- Hf3Rh2In3 in P-62m, no. 189: PET-OMat-S (machine-learned potential) volume per atom 19.9 A^3/atom
- LaAlH6 in R-3m: DFT-PBEsol volume per atom 9.1 A^3/atom
- MoPtGa in Cmmm, -1% uniaxial strain along [100]: DFT-r2SCAN volume per atom 15.2 A^3/atom
- beta-lithium gallate: rVV10 volume per atom 11.1 A^3/atom [measured: volume = 10.75 Å³/atom (diffraction)]
- Hg3BeS2Se2 in Cmm2, no. 35: DFT-PBEsol volume per atom 23.8 A^3/atom
- skippenite (Bi2TeSe2): r²SCAN+rVV10 volume per atom 30.9 A^3/atom [measured: volume = 29.43 Å³/atom (diffraction)]
- ZrOTe in P4/nmm, no. 129: r²SCAN+rVV10 volume per atom 19.9 A^3/atom
- Ga5Al3N7As in P3m1, no. 156: rVV10 volume per atom 13.2 A^3/atom
- K2Cu3FeF12 in P1, no. 1: r²SCAN+U volume per atom 15.0 A^3/atom
- BaV4O9 in P2/c: r²SCAN+U volume per atom 12.0 A^3/atom [measured: volume = 11.75 Å³/atom (293 K, diffraction)]
- Zn5Te3Se2 in P-4m2, no. 115: r²SCAN+rVV10 volume per atom 25.7 A^3/atom
- NbVW in Imma: PET-MAD-S 1.6 (machine-learned potential) volume per atom 16.3 A^3/atom
- SiSn in Pnnm, no. 58: DFT-PBEsol volume per atom 26.7 A^3/atom
- Cu3Ni3C2 in R-3, no. 148, 2:2 superlattice: DFT-PBEsol volume per atom 10.1 A^3/atom
- V6Mn5Fe in Immm, no. 71: DFT-r2SCAN volume per atom 13.3 A^3/atom
- half-Heusler YPdSb in F-43m, no. 216: DFT-r2SCAN volume per atom 23.7 A^3/atom
- CrCo6Al5 in Cmmm, no. 65: DFT-r2SCAN volume per atom 11.4 A^3/atom
- Ca2HfTiP4 in P2/m: DFT-r2SCAN volume per atom 20.2 A^3/atom
- CaRuSn in P4/nmm, no. 129: DFT-r2SCAN volume per atom 23.7 A^3/atom
- MoSi2-type Hf2Cu in I4/mmm, no. 139: DFT-r2SCAN volume per atom 18.5 A^3/atom [measured: volume = 18.64 Å³/atom (diffraction)]
- HgCdTe2 in Pbcn, no. 60: r²SCAN+rVV10 volume per atom 33.1 A^3/atom
- Pu2Si2O7 in C2/m, no. 12: DFT-r2SCAN volume per atom 14.1 A^3/atom
- LuNiGe2 in Immm: DFT-r2SCAN volume per atom 16.8 A^3/atom [measured: volume = 16.95 Å³/atom (293 K, diffraction)]
- tetragonal lanthanum vanadate, at 4.5 gigapascals: DFT (LDA) volume per atom 14.1 A^3/atom [measured: LaVO4 (P21/c) at ambient pressure: volume = 13.90 Å³/atom (293 K, diffraction)]